{"compound": "CaHgO2", "space_group": "R-3m", "method": "r2SCAN+rVV10", "mass per unit volume [g/cc]": 6.68, "cohesive energy per atom [eV per atom]": 4.12}
{"compound": "As3PTeS4", "space_group": "P-1", "method": "r2SCAN+D4", "ΔE vs. competing phases [meV/atom]": 76}
{"compound": "Zn(BH4)2", "space_group": "I4_122", "method": "the Bethe-Salpeter equation (on r2SCAN's bands)", "total oscillator strength f_tot of the first bright exciton [per nm³]": 3.30, "ΔEST [meV]": 399.5, "oscillator strength of the first bright exciton along its strongest polarization direction [per nm³]": 9.9, "BSE binding energy of the lowest singlet exciton [eV]": 1.624, "energy offset ΔE of the lowest optically bright exciton from the lowest singlet state [meV]": 0.000, "E(first non-dark singlet) − E(S1) [meV]": 0.000}
{"compound": "B2 RuGa", "space_group": "Pm-3m", "method": "DFT (PBE)", "average volume per atom [Å^3/atom]": 14, "observed": "volume = 13.64 Å³/atom (diffraction)"}
{"compound": "LiCaInF6", "space_group": "P-31c", "system": "on the lattice of LiCaGaF6", "method": "DFT (PBE)", "εs": 7}
{"compound": "KLuSe2", "space_group": "R-3m", "method": "hybrid DFT (HSE06)", "E_form [eV per atom]": -1.9}
{"compound": "RbAlBr4", "space_group": "Pnma", "method": "DFT (r2SCAN)", "E_form [eV per atom]": -1.6}
{"compound": "alpha-magnesium antimonide", "method": "PET-MAD-S 1.6+D3(BJ) (machine-learned potential)", "remark": "without LO-TO splitting", "top zone-centre optical mode [cm⁻¹]": 256}
{"compound": "Sn4TeS3Se4", "space_group": "P3m1", "system": "2D form, 2L", "method": "r2SCAN+D3(BJ)", "energy of cleavage [J/m2]": 0.3}
{"compound": "beta-lithium nitride", "system": "(10-10) biaxial strain, ε = +2.25%", "method": "DFT (LDA)", "calculated direct gap Eg,dir [eV]": 2.107}
{"compound": "BaMg4Hg5", "space_group": "P4/mmm", "method": "r2SCAN+rVV10", "net magnetic moment μ [μB/atom]": 0.0}
{"compound": "RbLaHf2O6", "space_group": "P4/mmm", "method": "r2SCAN+rVV10", "E_form [eV per atom]": -3.6}
{"compound": "TiSiTe", "space_group": "P4/nmm", "method": "DFT (r2SCAN)", "mass per unit volume [g/cc]": 5.39, "ΔE vs. competing phases [meV/atom]": 11, "cohesive energy per atom [eV per atom]": 4.55, "electronic density of states at the Fermi level N(EF) [per eV per atom]": 0.32}
{"compound": "Rb2PdH3Br3", "space_group": "P31m", "method": "DFT (r2SCAN)", "net magnetic moment μ [μB/atom]": 0.0}
{"compound": "Mn2ZnGe", "space_group": "P4/mmm", "method": "DFT (r2SCAN)", "net magnetic moment μ [μB/atom]": 0.0}
{"compound": "2H-YCuO2", "space_group": "P6_3/mmc", "system": "under 3 GPa pressure", "method": "DFT (PBE)", "εs": 11}
{"compound": "Cu4VSeCl6", "space_group": "F-43m", "method": "r2SCAN+U", "average volume per atom [Å^3/atom]": 24}
{"compound": "Li2ClF", "space_group": "P4/mmm", "system": "(110) face, 16.5 Å thick", "method": "HSE06+D3(BJ)", "calculated direct gap Eg,dir [eV]": 7.649}
{"compound": "TiVO4", "space_group": "P21/m", "method": "DFT (PBE)", "remark": "doubtful: the gap is so narrow that the bands may be inverted", "hole conductivity effective mass (directional harmonic mean) [mₑ]": 5.715}
{"compound": "Ba2AgSb", "space_group": "Fm-3m", "method": "HSE06, of the electrons alone, at long wavelengths", "birefringence": 0.000, "real part of the refractive index": 4.500}
{"compound": "Li3InTe2I2", "space_group": "P4/mmm", "method": "r2SCAN+rVV10", "average volume per atom [Å^3/atom]": 27}
{"compound": "Bi4GeTe7", "space_group": "P-3m1", "method": "vdW-DF-cx", "average volume per atom [Å^3/atom]": 33}
{"compound": "SbBO4", "space_group": "I4_1/amd", "method": "DFT (r2SCAN)", "calculated Eg [eV]": 2.4}
{"compound": "ZnSi2O2N2", "space_group": "R-3m", "method": "r2SCAN+rVV10", "shear modulus [GPa]": 81, "Young's modulus [GPa]": 197}